Calculated properties

Within r2SCAN meta-GGA, Nb12Sn3Te [Pmmm] is found to have an average Nb Bader charge of 0.34 e, an average Sn Bader charge of -0.96 e and an average Te Bader charge of -1.18 e.
Li on Sn's site in SnO [Pmn21] was studied in r2SCAN+rVV10 with HSE06 band edges (remark: further charges may be stable), where its Ec − ε(-1/+1) equals 1.99 eV.
NbMo3N [P4/nmm] was studied in r2SCAN meta-GGA, where its magnetic moment per atom equals 0.00 μB/atom.
Fe3B7O14 [Cc] was studied in r2SCAN+U, where its root-mean-square displacement of Fe along one axis at 298 K equals 0.069 Å, its root-mean-square displacement of B along one axis at 298 K equals 0.061 Å and its root-mean-square displacement of O along one axis at 298 K equals 0.066 Å.
Zr3As2O3 [Cmcm] was studied in SevenNet-l3i5 (machine-learned potential), where its lowest optical-branch frequency at the BZ center (negative for an imaginary mode) equals -243.5 1/cm.
the cubic CsBr(110)/rhombohedral Al2O3(0001) interface was studied in r2SCAN+rVV10, where its work of separation equals 0.903 J m⁻², its closest atomic contact across the interface equals 2.41 Å and its interface dipole Δ equals -0.458 eV.
Ni2Ge3O6(CO3)2 [C2/m] was studied in HSE06 hybrid DFT, where its calculated band gap Eg equals 4.33 eV.
Within HSE06+SOC, MgHg2CdSe4 [I-42m] is found to have a S (undoped, τ ∝ 1/DOS, 600 K) of -859 μV K⁻¹ and a S (undoped, τ ∝ 1/DOS, 900 K) of -565 μV K⁻¹.
Ruddlesden–Popper K2NiF4 was studied in r2SCAN+U, where its frequency-pressure slope of the highest phonon mode equals 19.1 cm-1/GPa, its mode Grüneisen parameter γ of the highest optical phonon equals 2.30, its lowest Grüneisen parameter among modes from 50 cm-1 upward equals 0.28 and its K equals 55 GPa. Experimentally, it has a bulk modulus of 56.3 GPa (powder, 300 K, Murnaghan fit, X-ray diffraction).
Within r2SCAN+rVV10 shifted to the HSE06 gap, Pb3CdCl8 [C222] is found to have a long-wavelength refractive index of 1.96, an electronic part of the relative permittivity (εel) of 3.84, a real refractive index (589 nm) of 2.04, a long-wavelength Δn of 0.074, a birefringence at a wavelength of 589 nm of 0.101 and a constringence of 17.
Within r2SCAN meta-GGA, Ti6Ga5Al [C2/m] is found to have an EFG Vzz (Al) of -2.97 ×10²¹ V/m², an aluminum electric field gradient (EFG) asymmetry parameter of 0.08, a magnitude of the Al quadrupole coupling constant of 10.5 MHz and a highest Al NQR frequency of 3.15 MHz.
Within r2SCAN+rVV10, R-3m Ba3V2O8(0001) on R-3m Sr3V2O8(0001) is found to have a work of separation of 1.57 J m⁻², a closest atomic contact across the interface of 2.66 Å and an interface dipole Δ of -0.317 eV.
Na6Mo10O33 [P-1] was studied in r2SCAN meta-GGA, where its energy above the ground-state hull equals 17 meV/atom, its atomization energy per atom equals 5.34 eV per atom and its ρ equals 4.00 g/cm³.
Within r2SCAN+rVV10, the cubic Fe(110)/monoclinic HfO2(10-1) interface (remark: this method failed a lab check: work of separation) is found to have a work of separation of 1.96 J m⁻².
Within r2SCAN meta-GGA, VCo3Ni4 [I4/mmm] is found to have a magnetic moment per atom of 0.82 μB/atom.
A vacancy on the titanium sublattice (V_Ti) in Ba2HfTiO6 [P4mm] was studied in HSE06 hybrid DFT (remark: further charges may be stable), where its ε(+1/+2) − Ev equals 0.55 eV, its Ec − ε(+1/+2) equals 3.50 eV, its ε(0/+1) − Ev equals 0.88 eV, its Ec − ε(0/+1) equals 3.18 eV, its ε(-4/0) − Ev equals 1.38 eV and its Ec − ε(-4/0) equals 2.67 eV.
ZrTiSe4 [P2/m] (-3% uniaxial strain along [010]) was studied in optB88-vdW (remark: without LO-TO splitting), where its ω_max(Γ) equals 277 1/cm.
Li3Ni6Cu3Si4 [F-43m] was studied in r2SCAN meta-GGA, where its incompressibility equals 164 GPa.
Within r2SCAN+rVV10, BiIn2Te3 [Immm] is found to have a rigidity modulus of 18.6 GPa, a modulus of elasticity in tension of 48.8 GPa, a ν of 0.31, a ρ of 7.23 g/cm³, a B of 43.4 GPa and an AU of 2.0.
Hf2MnPt [P4/mmm] was studied in r2SCAN meta-GGA (remark: metallic, and in good metals electrons carry most of the heat), where its Pugh's ratio B/G equals 2.57, its compressional wave velocity equals 4.36 km/s, its speed of sound (transverse waves) equals 2.21 km/s, its Debye velocity equals 2.47 km/s, its T_Debye equals 287 K and its minimum phonon thermal conductivity equals 0.74 W m-1 K-1.
Within HSE06 hybrid DFT, Bi2Te3 [Fddd] is found to have a volume of 37.7 Å3/atom. Experiment gives Bi2Te3 (R-3m) a volume of 33.95 Å³/atom (diffraction).
Re4S3Se5 [P3m1] was studied in r2SCAN+rVV10+SOC, where its density of electronic states g(E) within roughly 0.4 eV on either side of the Fermi level equals 0.785 states/eV per atom.
A vacancy on the nitrogen sublattice (V_N) in Ga2AlN3 [Imm2] (4d position, fractional coordinates 0, 0.16, 0.76) was studied in DD-RSH-CAM, where its ε(+2/+3) − Ev equals 0.83 eV, its Ec − ε(+2/+3) equals 3.50 eV, its ε(+1/+2) − Ev equals 0.94 eV, its Ec − ε(+1/+2) equals 3.39 eV, its ε(0/+1) − Ev equals 3.76 eV and its Ec − ε(0/+1) equals 0.56 eV.
La2Pd5Au12 [R-3m] was studied in r2SCAN meta-GGA, where its perceptual lightness L* equals 79, its CIELAB red-green coordinate a* equals -1, its b* equals 2 and its CIELAB chroma C* equals 2.
MgZr4Rh5 [P4/mmm] was studied in r2SCAN meta-GGA, where its plasma frequency equals 4.63 eV, its root mean square (RMS) electron velocity on the Fermi surface equals 4.44 ×10⁵ m/s, its ρλ equals 10.8 ×10⁻¹⁶ Ω m², its smallest intraband plasma frequency equals 2.83 eV, its ħω_p (max) equals 5.31 eV and its product of bulk resistivity and mean free path (ρ0λ) along the optimal axis equals 8.46 ×10⁻¹⁶ Ω m².
MgHgS2 [R3m] was studied in r2SCAN meta-GGA, where its lowest optical-branch frequency at the BZ center (negative for an imaginary mode) equals 45.01 1/cm and its κph(300 K) perpendicular to the c axis equals 4.239 W m-1 K-1.
glassy Sn0.52Zn0.48O1.52 was studied in r2SCAN+rVV10 (remark: a learned potential made the glass), where its harmonic heat capacity at 100 K equals 0.185 J g⁻¹ K⁻¹, its harmonic heat capacity at 150 K equals 0.269 J g⁻¹ K⁻¹, its harmonic heat capacity at 200 K equals 0.333 J g⁻¹ K⁻¹, its harmonic heat capacity at 250 K equals 0.380 J g⁻¹ K⁻¹, its harmonic heat capacity at 300 K equals 0.415 J g⁻¹ K⁻¹ and its harmonic heat capacity at 400 K equals 0.458 J g⁻¹ K⁻¹.
A neutral vacancy on the sulfur sublattice (V_S) (site 4 of 8) in Hf4ZrS8Te2 [P3m1] (45-atom supercell, elemental reference states) was studied in r2SCAN meta-GGA (remark: doubtful: it includes the strain energy of another functional's geometry), where its E_f equals 4.31 eV.
Within r2SCAN+rVV10, Si2As2O7 [P-1] is found to have an in-plane electron effective mass of 3.1 mₑ, a m*_DOS (electrons) of 1.9 mₑ, a 300 K effective density of conduction-band states NC of 6.6e+19 per cm³, a splitting between the lowest and second-lowest conduction bands of 0.13 eV, an effective mass (holes) of 7.4 mₑ and an in-plane hole effective mass of 8.9 mₑ.
Within DFT (PBEsol), GaAlBP3 [P3m1] is found to have a formation energy from the elements of -0.24 eV per atom.
Within r2SCAN meta-GGA, V3Cr2Ni [P4/mmm] is found to have an imaginary part of the interband dielectric function at 0.5 eV of 87, an imaginary part of the interband dielectric function at 0.75 eV of 50, an imaginary part of the interband dielectric function at 1 eV of 35, an imaginary part of the interband dielectric function at 1.25 eV of 25, an imaginary part of the interband dielectric function at 1.5 eV of 25 and an imaginary part of the interband dielectric function at 2 eV of 26.
Ag2AlBS4 [I-4] was studied in optB88-vdW (remark: without LO-TO splitting), where its ω_max(Γ) equals 598 1/cm.